Calculated properties

Formula  Space group  Case  measured  Functional  Result
kyawthuite (SbBiO4)  C2/c  -  -  r²SCAN  lowest q = 0 optical phonon frequency ν_opt (minus sign if imaginary) 76.93 cm-1
BiAsTe  C2/m  at 1 GPa  -  r²SCAN+D3(BJ)  lowest q = 0 optical phonon frequency ν_opt (minus sign if imaginary) -48.79 cm-1
ScNi5  F-43m  +1.6% biaxial strain in the (111) plane  -  PBEsol  lowest q = 0 optical phonon frequency ν_opt (minus sign if imaginary) 94.19 cm-1
Cu2 Se3 Si1  Imm2  -  -  PBEsol  lowest q = 0 optical phonon frequency ν_opt (minus sign if imaginary) 51.62 cm-1; mean κ_lat (T = 300 K) 6.111 W/mK; Tr(κ_L)/3 at 300 K with zero isotopic mass variance 6.194 W/mK
ScTa5  P-62m  -  -  PET-OMAD-S (machine-learned potential)  lowest q = 0 optical phonon frequency ν_opt (minus sign if imaginary) 63.77 cm-1
Al1 Cu4 Ga1 Sc1 Ti1  P4/mmm  -  -  PBEsol  lowest q = 0 optical phonon frequency ν_opt (minus sign if imaginary) 63.12 cm-1; 300 K lattice-scattering resistivity in the basal plane 15.93 μΩ·cm; c-axis ρ_e-ph at 300 K 15.99 μΩ·cm; electron-phonon coupling strength λ 0.230; mean free path of electrons at 300 K 10.64 nm
Rh2ZnIn  P4/mmm  -  -  LDA  lowest q = 0 optical phonon frequency ν_opt (minus sign if imaginary) 133.0 cm-1
Al1 B3 N3 Sb1  R3m  -  -  PBEsol  lowest q = 0 optical phonon frequency ν_opt (minus sign if imaginary) -34.40 cm-1
Co2 Ga1 Ni1  F-43m  -  -  HSE06  lowest q = 0 optical phonon frequency ν_opt (minus sign if imaginary) 105.8 cm-1
Ge1 O7 Sr3 Ti1  I4mm  -  -  PBEsol  lowest q = 0 optical phonon frequency ν_opt (minus sign if imaginary) 92.24 cm-1; ε_∞ (isotropic average) 4.838; orientationally averaged refractive index in the long-wavelength limit 2.200; birefringence Δn (n_e − n_o) -0.051
Au1 P1 Sr2  Fm-3m  -  -  SOGGA  lowest q = 0 optical phonon frequency ν_opt (minus sign if imaginary) 75.43 cm-1; birefringence Δn (n_e − n_o) 0.000
rhombohedral perovskite lanthanum aluminum oxide  -  (0001)-plane biaxial strain: -1.5%  unstrained LaAlO3 (R-3c): refractive index 2 (at 1240 nm, spectroscopic ellipsometry); unstrained LaAlO3 (perovskite, R-3c): electronic permittivity 4.51 (single crystal, FTIR reflectivity with factorized TO-LO fit)  SG4  lowest q = 0 optical phonon frequency ν_opt (minus sign if imaginary) -61.41 cm-1; ε_∞ (isotropic average) 4.809; orientationally averaged refractive index in the long-wavelength limit 2.193; birefringence Δn (n_e − n_o) -0.011
Ta1 Ti3 W4  Cmm2  -  -  PBEsol  lowest q = 0 optical phonon frequency ν_opt (minus sign if imaginary) 34.19 cm-1
ordered Cd0.5Hg0.5S  R3m  at 3 gigapascals  -  PET-OMat-S (machine-learned potential)  lowest q = 0 optical phonon frequency ν_opt (minus sign if imaginary) 21.86 cm-1
zirconium diselenide  R3m  keeping the MoSe2 lattice  -  r²SCAN+D3(BJ)  lowest q = 0 optical phonon frequency ν_opt (minus sign if imaginary) 75.84 cm-1
Ba1 Cd1 Mg1  P-6m2  -  -  HSE06  lowest q = 0 optical phonon frequency ν_opt (minus sign if imaginary) 74.75 cm-1
Al2 B6 N5 P3  P3m1  -  -  r²SCAN  lowest q = 0 optical phonon frequency ν_opt (minus sign if imaginary) 94.93 cm-1
ordered Sn0.375Ge0.625  P-43m  -  -  PET-OMat-S (machine-learned potential)  lowest q = 0 optical phonon frequency ν_opt (minus sign if imaginary) 45.06 cm-1
Cd3Mg5S6Se2  P3m1  -  -  MACE-MPA-0 (machine-learned potential)  lowest q = 0 optical phonon frequency ν_opt (minus sign if imaginary) 20.89 cm-1
Cd6S2Se3Te  P3m1  -  -  PET-OMat-S (machine-learned potential)  lowest q = 0 optical phonon frequency ν_opt (minus sign if imaginary) 19.94 cm-1; mean κ_lat (T = 300 K) 3.769 W/mK; lattice thermal conductivity κ_⊥ (normal to c) at 300 K 3.765 W/mK; c-axis component of the lattice thermal conductivity tensor at 300 K 3.777 W/mK; Tr(κ_L)/3 at 300 K with zero isotopic mass variance 3.824 W/mK
Mg2SnSiP4  I-4  -  -  r²SCAN  lowest q = 0 optical phonon frequency ν_opt (minus sign if imaginary) 110.4 cm-1
Ge4 Hf1 Ni2 Ta1  P4mm  -  -  PET-OMat-S (machine-learned potential)  lowest q = 0 optical phonon frequency ν_opt (minus sign if imaginary) 76.58 cm-1
ordered Ga0.75Al0.25P0.25Sb0.75  Amm2  -  -  PET-OMat-S (machine-learned potential)  lowest q = 0 optical phonon frequency ν_opt (minus sign if imaginary) 36.45 cm-1
tungsten digermanide  I4/mmm  uniaxial ε_[100] = +1.5%, ε_⊥ = 0  -  BEEF-vdW  lowest q = 0 optical phonon frequency ν_opt (minus sign if imaginary) 158.3 cm-1
ordered SrSe0.25Te0.75  Cmmm  -  -  PET-MAD-S 1.6 (machine-learned potential)  lowest q = 0 optical phonon frequency ν_opt (minus sign if imaginary) 51.25 cm-1
ordered Mg0.2Zn0.8S0.2Se0.8  R3m  -  -  PBEsol  lowest q = 0 optical phonon frequency ν_opt (minus sign if imaginary) 32.87 cm-1
Co1 Ge1 Ni1 Si3  R3m  uniaxial ε_[0001] = +1.6%, ε_⊥ = 0  -  PBEsol  lowest q = 0 optical phonon frequency ν_opt (minus sign if imaginary) 102.9 cm-1
Ga2 Pd1 Rh3  P-3m1  -  -  HSE06  lowest q = 0 optical phonon frequency ν_opt (minus sign if imaginary) 113.9 cm-1
Al1 Ca1 H6 Na1  F-43m  keeping the NaSrAlH6 lattice  -  PBEsol  lowest q = 0 optical phonon frequency ν_opt (minus sign if imaginary) -404.6 cm-1; ε_∞ (isotropic average) 4.261; orientationally averaged refractive index in the long-wavelength limit 2.064; birefringence Δn (n_e − n_o) 0.000
Bi1 Lu1 O4  C2/c  keeping the ScBiO4 lattice  -  HSE06  lowest q = 0 optical phonon frequency ν_opt (minus sign if imaginary) 84.23 cm-1
Te3 Ti2  R-3m  -  -  r²SCAN+rVV10  lowest q = 0 optical phonon frequency ν_opt (minus sign if imaginary) 55.25 cm-1
Ag1 Au1 Mg1 Zr1  F-43m  -  -  WC  lowest q = 0 optical phonon frequency ν_opt (minus sign if imaginary) 97.22 cm-1